First-principles data

| Compound | Space group | System | Functional | Remark | Result | expt. |
|---|---|---|---|---|---|---|
| potassium lithium zirconium oxide KLiZrO3 | Cmcm | - | r2SCAN | - | mean electron mass 0.91 electron masses | - |
| intermetallic MnPt5Zn4 | P4/mmm | - | r2SCAN | - | shear modulus 75.0 GPa; Young's modulus 199 GPa; Poisson ratio 0.33; density 15 g/cm³; hydrostatic bulk modulus 194 GPa; universal anisotropy index 0.71 | - |
| amorphous (La2O3)0.536(HfO2)0.4(Ta2O5)0.064 | - | - | r²SCAN+rVV10 | a learned potential made the glass | mean Born charge (Hf) 4.76 e; mean Born charge (La) 4.17 e; mean Born charge (O) -2.60 e; mean Born charge (Ta) 5.70 e | - |
| MgPtAsO6 | P-31c | - | r2SCAN | - | rms displacement along one axis at 298 K (Mg) 0.077 Å; rms displacement along one axis at 298 K (Pt) 0.052 Å; rms displacement along one axis at 298 K (As) 0.059 Å; rms displacement along one axis at 298 K (O) 0.071 Å | - |
| CaCl2-type PtO2 | - | - | r2SCAN | - | rms displacement along one axis at 298 K (Pt) 0.045 Å; rms displacement along one axis at 298 K (O) 0.065 Å | - |
| intermetallic RbZn13 | Fm-3c | - | r2SCAN | metallic, and in good metals electrons carry most of the heat | bulk over shear modulus 1.24; longitudinal sound speed 4.78 km/s; transverse sound speed 2.98 km/s; mean sound speed 3.28 km/s; Debye temperature 386 K; minimum lattice thermal conductivity 0.93 W/(m K) | - |
| intermetallic LaAgPt2Zn2 | Cccm | - | PBEsol | - | volume 18.0 Å³ per atom | - |
| (H3O)ReO4 | P-1 | - | r²SCAN+SOC | - | valence spin splitting 0.00 meV; valence spin splitting coefficient α 0.00 eV Å; conduction spin splitting 0.00 meV; conduction spin splitting coefficient α 0.00 eV Å | - |
| intermetallic MnAu2Ag6 | C2/m | (1 0 0) slab, 11.7 Å film | r2SCAN | - | mean distance to the nearest neighbour 2.821 Å; distance between the film's outermost nuclei 10.89 Å; shortest distance between two atoms 2.777 Å | - |
| C24H38N8O8 | P-1 | - | r²SCAN+rVV10 | - | mean Bader charge (C) 0.45 e; mean Bader charge (H) 0.27 e; mean Bader charge (O) -1.28 e; mean Bader charge (N) -1.35 e | - |
| hexagonal LaGa2 (10-11)/rhombohedral AgScO2 (0001) | - | - | r²SCAN+rVV10 | - | shortest distance across 2.43 Å; interface dipole 2.33 eV | - |
| intermetallic SrPtAuSn2 | P4/nmm | (1 0 0) slab, 4.7 Å film | TASK | - | density of states within about 0.2 eV of the Fermi level 0.410 states/eV per atom | - |
| TiAu5Zn4 | Pmmm | - | r2SCAN | - | states at the Fermi level per eV per atom of its element (Ti 3d) 1.21; states at the Fermi level per eV per atom of its element (Au 5d) 0.074; states at the Fermi level per eV per atom of its element (Zn 3d) 0.005 | - |
| KCuI2Br6 | P-1 | - | r²SCAN+rVV10 | - | energy above hull 79 meV/atom; cohesive energy 2.17 eV/atom; density 4.07 g/cm³; formation energy with spin-orbit coupling -0.492 eV/atom | - |
| scandium chromium titanium fluoride ScCr8Ti7F48 | P-1 | - | r²SCAN+U | - | density 3.50 g/cm³; energy above competing phases 2 meV/atom | - |
| hexagonal Zn (0001)/orthorhombic CoAsS (010) | - | - | r²SCAN+rVV10 | this method failed a lab check: work of separation | work of separation 0.78 J/m² | - |
| Ag3AsS4 | Pmn21 | conduction-band electrons | r²SCAN+SOC | The undoped crystal's own electrons and holes change the coefficient by 10 μV/K or more up to 10¹⁸ per cm³ at 900 K, and the second set's often at heavier doping and lower temperature too. Those values hang on the gap, and on giving electrons and holes the same relaxation time. r2SCAN usually makes a gap too narrow. HSE06 gives these bands a gap of 1.56 eV | Seebeck coefficient at 600 K (doping 1e+18 per cm³) -372 μV/K; Seebeck coefficient at 600 K (doping 1e+19 per cm³) -188 μV/K; Seebeck coefficient at 600 K (doping 1e+20 per cm³) -68 μV/K | - |
| Ga2Hf2O7 in contact with GaAs | - | - | r²SCAN with hybrid band edges | a learned potential made the glass; this method failed its lab check | electron barrier 1.384 eV; hole barrier 2.981 eV | - |
| intermetallic VRh | Cmmm | - | r2SCAN | - | plasma frequency 3.53 eV; rms Fermi velocity 3.80 ×10⁵ m/s; resistivity times mean free path 16.5 ×10⁻¹⁶ Ω m²; lowest plasma frequency 2.99 eV; highest plasma frequency 4.36 eV; resistivity times mean free path along best axis 11.2 ×10⁻¹⁶ Ω m² | - |
| hexagonal SrAg5 (11-21)/tetragonal Pd4S (100) | - | - | r²SCAN+rVV10 | - | work of separation 2.78 J/m²; shortest distance across 2.67 Å; contact potential -1.35 eV | - |
| intermetallic MoRhCo2 | P3m1 | (11-20) slab, 6.6 Å film | PBEsol | - | surface energy 2.75 J/m² | - |
| Mg3InSn2 | C2/c | - | r2SCAN | - | unscreened plasma energy of free electrons 5.20 eV; least unscreened plasma energy over polarisations 4.04 eV; lowest plasmon 12.22 eV; plasmonic quality −ε1/ε2 at 633 nm 0.53; sunlight absorbed by an opaque piece 25 %; daylight through a 10 nm film 12 % | - |
| GeS4 | P-4 | - | r²SCAN+rVV10 | - | calculated least direct gap 1.78 eV | - |
| zirconium cobalt phosphide ZrCo2P2 | P-3m1 | at 3 GPa | MACE-MPA-0 (machine-learned potential) | - | lowest optical phonon at the zone centre (negative if imaginary) 155.4 cm⁻¹ | - |
| barium yttrium rhodium oxide Ba2YRhO6 | Fm-3m | - | r2SCAN | - | mean Bader basin volume (Ba) 22.4 Å³; mean Bader basin volume (Y) 11.6 Å³; mean Bader basin volume (Rh) 9.9 Å³; mean Bader basin volume (O) 13.1 Å³ | - |
| GaAl7P3As5 | Pm | neutral As vacancy (site 4 of 5), 32-atom cell | r2SCAN | doubtful | net spin moment of the cell 1 μB | - |
| strontium nickel germanide SrNi4Ge2 | I4/mcm | - | r2SCAN | - | wavelength (dip in reflectance) 400 nm; reflectance (dip in reflectance) 34 % | - |
| layered Li2MnO3 | C2/m | - | r²SCAN+U | - | largest spin moment within a sphere 2.61 μB | ordered moment = 2.29 μB (monoclinic layered honeycomb, single crystal, for Mn, 10 K, single-crystal neutron diffraction) |
| platinum sulfide PtS | P42/mmc | - | PBEsol | - | volume 18.3 Å³ per atom | volume = 18.36 Å³/atom (diffraction) |
| magnesium zirconium oxide Mg2ZrO4 | C2/m | Ti interstitial (Ti_i) | the study of a defect (r²SCAN, against HSE06's band edges) | - | defect's formation energy in mid-gap, under the growth that favours it -1.55 eV; interstitial's formation energy in mid-gap, from its element -1.81 eV | - |
| intermetallic TiFe2Co5 | I4/mmm | neutral Co antisite on the Fe site (Co_Fe), 32-atom cell | PBEsol | - | mean outward shift of the defect site's first shell of neighbours 0.040 Å; largest shift of a host atom 0.220 Å | - |
| CaMn2O4 | Pbcm | - | r²SCAN+U | - | mean phonon frequency (Ca) 238 cm-1; mean phonon frequency (Mn) 269 cm-1; mean phonon frequency (O) 428 cm-1 | - |